Crystal	Space group	System	Functional	Mean atomic volume [Å3/atom]	lab value
BaSnS2	P21/c	-	r²SCAN+D4	29.1	volume 28.57 Å³/atom (diffraction)
Ti2IrPtCu2Al2	P-4m2	-	SG4	13.9	-
ZrSi3CGe3	P3m1	-	SCAN+rVV10	19.6	-
Cd2Zn3S3Se2	Imm2	+1% biaxial strain in the (010) plane	PBEsol	22.8	-
SnVF4	C2/c	-	r²SCAN+U	14.6	-
SrPtCuSb2	P4/nmm	-	r2SCAN	23.1	-
UMo13P9	P-6m2	-	r2SCAN	14.6	volume 14.57 Å³/atom (diffraction)
Cr2MnB2	P4/mbm	-	r2SCAN	9.0	-
HgCd2BeTe4	I-4	-	r²SCAN+rVV10	31.0	-
LaAgMgGa4	P4/mmm	-	LDA	20.0	-
BeMgGe2As4	I-42m	-	PET-MAD-S 1.6 (machine-learned potential)	22.3	-
Li2MnPtO6	C2	-	r2SCAN	10.4	-
La2Pa2Te7	Imm2	-	r²SCAN+rVV10	32.0	-
clinocervantite (SbO2)	-	-	PET-OMat-S (machine-learned potential)	13.4	volume 12.66 Å³/atom (diffraction)
AgSbP2S6	P-1	-	r²SCAN+rVV10	22.2	-
LiY2Cu2	P4/mbm	at 2 GPa	HSE06	21.1	-